Simulation summary

formula & symmetry & case & method & result & measured \\
\hline
Al1 Ga1 Ni8 Y2 & Cmmm, orthorhombic & (010) plane strained biaxially by +1%, remaining dimensions unchanged & DFT-PBEsol & theoretical band gap 0.00 eV & - \\
H3 Sc1 Ti1 & R3m, rhombohedral & - & DFT-r2SCAN & formation energy -0.55 eV/atom & - \\
Fe2 O5 V1 & C2/c, monoclinic & - & PBE+U & density 3.96 g/cm³ & - \\
Cd1 Ti1 & P4/nmm, tetragonal & - & DFT-r2SCAN & volume 18.7 Å³/atom & volume 18.88 Å³/atom (diffraction) \\
Cs2 Cu2 Ge1 S4 & C222, orthorhombic & - & the Bethe-Salpeter equation (on r2SCAN's bands) & binding energy of the lowest singlet exciton by the Bethe-Salpeter equation 0.290 eV; height of the first bright exciton above the lowest singlet 0.000 meV; total oscillator strength of the first bright exciton 0.31 per nm³; best-polarised oscillator strength of the first bright exciton 0.9 per nm³ & - \\
Ac4 S1 Te5 & P2$_{1}$/m, monoclinic & - & r2SCAN+rVV10 & density 7.34 g/cm³; energy above competing phases 18 meV/atom; cohesive energy 5.11 eV/atom & - \\
Fe1 O8 S2 Sr1 & C2/m, monoclinic & - & r2SCAN+U & volume 13.4 Å³/atom & - \\
carbon & R$\bar{3}$m, rhombohedral & ultrathin sheet, 2 monolayers & vdW-DF-C09 & cleavage energy 0.60 J/m2 & - \\
Cr1 N2 Sc1 & C2/c, monoclinic & - & r2SCAN+rVV10 & net magnetic moment 0.00 μB/atom & - \\
Al1 Nb1 Rh1 W1 & P4mm, tetragonal & - & PET-OMat-S (machine-learned potential) & lowest optical phonon at the zone centre (negative if imaginary) 89.23 cm⁻¹ & - \\
Al2 C1 N1 W4 & P$\bar{3}$m1, trigonal & - & PET-MAD-S 1.6 (machine-learned potential) & shear modulus (Hill average) 107.9 GPa; Young's modulus (Hill average) 279.4 GPa; elastic constant C11 335.0 GPa; elastic constant C12 174.5 GPa; elastic constant C13 141.1 GPa; elastic constant C33 464.9 GPa & - \\
antifluorite magnesium silicide & - & under uniaxial strain of -2.25% in the [110] direction & CHGNet 0.3.0 (machine-learned potential) & volume 21.4 Å³/atom & unstrained Mg2Si (Fm-3m): volume 21.22 Å³/atom (diffraction) \\